First-principles data

Np3GaRb2O12 in C2/m, No. 12 | r²SCAN+U | electric field gradient Vzz at Rb 0.51 ×10²¹ V/m² | EFG asymmetry parameter η at the Rb site 0.12 | Rb quadrupolar coupling constant CQ (absolute value) 1.65 MHz | highest nuclear quadrupole resonance frequency of rubidium 0.827 MHz | electric field gradient Vzz at Ga 1.75 ×10²¹ V/m² | EFG asymmetry parameter η at the Ga site 0.30
Ni2Cu3 in R-3m | r²SCAN | saturation magnetization 0.15 T | spin polarization of the density of states at the Fermi level -30 %
CuKO in Cmcm, No. 63 | MACE-MPA-0 (machine-learned potential) | atomic volume 22.1 A^3/atom; vs expt.: CuKO (I-4m2): volume 19.82 Å³/atom (diffraction)
AgGe2Te3 in Immm, No. 71 | r²SCAN+rVV10 | magnetization M 0.00 μ_B/atom
CsPmMnBr6 in P312 | r²SCAN+U+rVV10 | n-type DOS effective mass 0.77 m_0 | effective conduction band density of states (300 K) 1.7e+19 per cm³ | energy difference from the first conduction band to the next with the same spin 0.48 eV | ΔE from CBM to opposite-spin CBM 0.14 eV | hole eff. mass 7.7 m_0 | density of states effective mass of holes 6.1 m_0
Ru2Ba3O9 in R-3m, No. 166 | r²SCAN | modulus of rigidity (G) 51 GPa | Young's modulus 133 GPa
Zn2PtCo in P4/mmm, No. 123 | r²SCAN | Im ε_inter at ħω = 3 eV 11 | Im ε_inter at ħω = 5 eV 7.0
Ba2SbTeSe5 in Cmc21, No. 36, (100) surface, top layer Ba2SbTeSe5, then Ba2SbTeSe5 | r²SCAN+rVV10 | vertical relaxation of surface barium (negative towards the centre of the slab) -0.38 angstrom | vertical relaxation of surface tellurium (negative towards the centre of the slab) -0.12 angstrom | vertical relaxation of surface antimony (negative towards the centre of the slab) 0.08 angstrom
ordered PbSe0.4Te0.6 in I4/mmm, No. 139, (100) surface, 4.5 Å thick | LDA | conduction band minimum below the vacuum level 3.86 eV
Na3B7O12 in P-1, No. 2 | r²SCAN (remark: without LO-TO splitting) | highest-frequency Γ mode without LO–TO splitting 1496 cm^-1
Cu2GaAlSe4 in Aem2 | PET-OMat-S (machine-learned potential) | bulk modulus B0 60 GPa
LaKS2 in R-3m, No. 166, V_S, in the growth environment that most promotes this defect | r²SCAN+rVV10 with HSE06 band edges (remark: further charges may be stable) | formation energy at the VBM for charge state +2 -3.80 eV | formation energy at the VBM for charge state +1 -1.77 eV | formation energy at the VBM for charge state 0 1.46 eV
InMgBa in P4/nmm, No. 129 | r²SCAN | heat of formation -0.44 eV/atom
SnZrMnO6 in P42nm, No. 102 | r²SCAN+U | Néel transition temperature 13 K | mean-field critical temperature 18 K | ΘCW 9.8 K | width of the magnon spectrum 4.9 meV | maximum spin-wave velocity 0.75 km s⁻¹
Ag2CaSrBr6 in R3, No. 146 | r²SCAN+rVV10 shifted to the HSE06 gap | zero-frequency electronic refractive index 1.89 | ε∞ 3.57 | refractive index at a wavelength of 589 nm 1.94 | Δn (long-wavelength limit) 0.003 | birefringence at 589 nm 0.005 | Vd 28
BiScO2I2 in P4mm, No. 99 | rVV10 | lowest q = 0 optical phonon frequency ν_opt (minus sign if imaginary) 19.08 cm^-1
beta-Li3N in P63/mmc | r²SCAN | mh (∥ ab) 1.6 m_0 | hole effective mass along the c axis 3.6 m_0
C13H8CuN7S in P21/m | r²SCAN+rVV10 | electron mass parallel to the b-axis 17 m_0 | electron mass parallel to the c-axis 23 m_0
Ca4As3 in Pbam, No. 55, P_As, Wyckoff 8i, x = 0.16, y = 0.18, z = 0.23, growth conditions giving the defect its lowest formation energy | r²SCAN+rVV10 with HSE06 band edges (remark: further charges may be stable) | formation energy with the Fermi level at midgap -0.02 eV
BaSm2PtO5 in P4/mbm, Zr on Sm's site | r²SCAN with HSE06 band edges | zero-phonon line for hole capture in charge state 0 2.62 eV | Franck-Condon shift dFC for capture of a hole by a center of charge 0 1.18 eV | mean phonon energy of the q → q + 1 hole-capture transition with q = 0 66 meV | lower bound on the Huang–Rhys factor S for hole capture in charge state 0 18.0 | classical barrier height Eb for nonradiative h⁺ capture at q = 0 0.44 eV | peak emission energy Eem for hole capture at charge 0 (if radiative) 1.44 eV
Ga0.938Fe0.062As in F-43m, No. 216, randomly mixed alloy | r²SCAN | atomic volume 22.7 A^3/atom
ordered Ta0.5Nb0.5W2 in P-3m1, No. 164 | GGA-PBEsol | near-Fermi-level density of states (DOS, window half-width ≈ 0.4 eV) 0.479 states/eV per atom
Pd5SbP in P4/mmm, No. 123 | r²SCAN | Pd 4d contribution to N(EF) in states per eV per Pd atom 0.44 | Sb 5s contribution to N(EF) in states per eV per Sb atom 0.092 | Sb 5p contribution to N(EF) in states per eV per Sb atom 0.82 | P 3p contribution to N(EF) in states per eV per P atom 0.54
Ga6Sb3Se2S in C2/m, No. 12 | r²SCAN (remark: doubtful: the cell and its end members may not have kept one structure) | formation energy referenced to the R-3m phases of Ga2SbSe and Ga2SbS 1.356 meV atom⁻¹
GaMnPt2 in Fm-3m, No. 225, with the lattice vectors of Ni2MnGa | WC | near-Fermi-level density of states (DOS, window half-width ≈ 0.2 eV) 0.579 states/eV per atom | ⟨vF⟩ 4.703 10⁵ m/s | electron spin polarization in an energy window around EF -32.18 % | maximum local spin moment 3.170 Bohr magnetons
amorphous Ta0.73Ti0.27O2.365 | r²SCAN+rVV10 (remark: a learned potential made the glass; this method failed its lab check; its conductivities tend to be low) | κAF at 300 K 0.762 W/m·K | thermal diffusivity coefficient at 300 K 0.333 mm²/s
Ag3YLa in Cmcm, No. 63 | r²SCAN | spectral reflectance R(λ) at 450 nm 48 % | spectral reflectance R(λ) at 550 nm 62 % | spectral reflectance R(λ) at 633 nm 63 % | spectral reflectance R(λ) at 650 nm 64 %
Na4P3 in Cmcm | r²SCAN | shortest P–P distance 2.17 angstrom | closest Na–P contact distance 2.91 angstrom
Ag3SeAt in P21, No. 4 | r²SCAN+rVV10 | mean Bader effective charge QB of Ag 0.26 e | mean Bader effective charge QB of Se -0.54 e | mean Bader effective charge QB of At -0.25 e
Sc2Pt on O-terminated diamond(111) | r²SCAN | interfacial energy γ -6.51 J/m2
cubic Sr3SnO (100) grown on rhombohedral bismuth telluride (0001) | r²SCAN+rVV10 | shortest nearest-neighbor distance across the interface 3.09 angstrom
NiBO2 in I-42d, No. 122 | HSE | calculated Eg 1.98 eV